Computed values

Formula  Symmetry  System  experiment  Theory  Remark  Result
zinc-blende ZnS  -  +3% shear deformation between [110] and [001]  unstrained ZnS (cubic, F-43m): thermal conductivity 27 W/(m K) (300 K)  DFT-PBEsol  -  lowest Γ-point phonon frequency excluding acoustic modes (imaginary reported as negative) 276.7 cm^-1; orientation-averaged phonon thermal conductivity at 300 K 39.18 W/mK; directionally averaged lattice thermal conductivity at 300 K without isotope scattering 44.95 W/mK
BaPt2SnBi  P21/m  -  -  r2SCAN+rVV10  -  L* (CIELAB colour) 75; a* value 4; b* 11; chroma in the CIE L*a*b* colour space 12
Au1 Pd1 Rh1 V1  P4mm  -  -  DFT-r2SCAN  metallic, and in good metals electrons carry most of the heat  bulk modulus divided by modulus of rigidity 3.08; longitudinal wave velocity 4.56 km s⁻¹; shear wave velocity 2.17 km s⁻¹; mean acoustic wave velocity 2.44 km s⁻¹; Debye temperature TD 295 K; κph,min 0.82 W/mK
Cu2 Mg1 Sc1  Immm  -  -  DFT-PBEsol  -  computed band gap 0.00 eV
ordered Mg₀.₅Hg₀.₅Te  I-42d  -  -  r2SCAN and r2SCAN+rVV10  -  maximum Pockels coefficient r_max 11.9 pm/V; largest product of the cubed refractive index and the Pockels coefficient 248 pm/V; highest n³r normalized by the relative permittivity in the field direction 18.6 pm/V
Cs1 Te5 U1 Zr1  Pmma  -  -  r2SCAN+rVV10  -  average atomic basin volume of cesium from Bader analysis 37.9 Å³; average atomic basin volume of uranium from Bader analysis 22.3 Å³; average atomic basin volume of zirconium from Bader analysis 14.8 Å³; average atomic basin volume of tellurium from Bader analysis 40.9 Å³
Bi3 O7 Ta1  P-1  V_Bi, Wyckoff position 2i (0.27, 0.54, 0.87), at the chemical potential limit that most favours the defect  -  r2SCAN with HSE06 band edges  -  energy of defect formation with the Fermi level at the gap centre 0.25 eV
MoO₃-II  P2₁/m  ε_[001] = +0.75%, uniaxial  unstrained MoO3 (Pnma): volume 12.68 Å³/atom (293 K, diffraction)  r2SCAN+rVV10  -  volume per atom 12.4 A^3/atom
Zr4Ge2CN  P-3m1  -  -  DFT-r2SCAN  -  reflectance at 450 nm 52 %; reflectance at 550 nm 49 %; reflectance at 633 nm 49 %; reflectance at 650 nm 50 %
Fe1 Pd6 Pt1(100)  Fm-3m  -  -  DFT-r2SCAN  -  surface energy per unit area 1.84 J m⁻²
Ni2 Rh1 Sc3 Sn3  -  film, in (10-10) orientation,, thickness t ≈ 13 Å (ordered-cell indices), Y substitution at the outermost Sc sites  -  DFT-PBEsol  -  work function Φ 3.42 eV
P-6m2 NbN(10-10) on Cmc21 Si2N2O(010)  -  -  -  r2SCAN+rVV10 with HSE06 band edges  this method failed a lab check: a barrier's change between two metals on one substrate  n-type SBH 4.90 eV; p-type SBH 1.75 eV
monoclinic ZrO2  P21/c  Ge on Zr's site next to interstitial F  -  DFT-HSE06  Ge_Zr–F_i(+2) can rearrange into a lower defect; Ge_Zr–F_i can rearrange into a lower defect; the host may rearrange around Ge_Zr–F_i(+2)  metastable charge-state transition level (+2/+1) referenced to the VBM 0.43 eV; metastable charge-state transition level (+2/+1) under the CBM 4.78 eV
Ca1 Fe1 Mg1 Te3  P4mm  -  -  DFT-r2SCAN  -  heat of formation -0.73 eV atom⁻¹
Au2 Nb2 W1  I4/mmm  -  -  DFT-HSE06  -  lowest Γ-point phonon frequency excluding acoustic modes (imaginary reported as negative) 105.7 cm^-1
Fr4AmO5  C2  -  -  DFT-r2SCAN  -  closest Am–O contact distance 1.96 angstrom; closest Fr–O contact distance 2.96 angstrom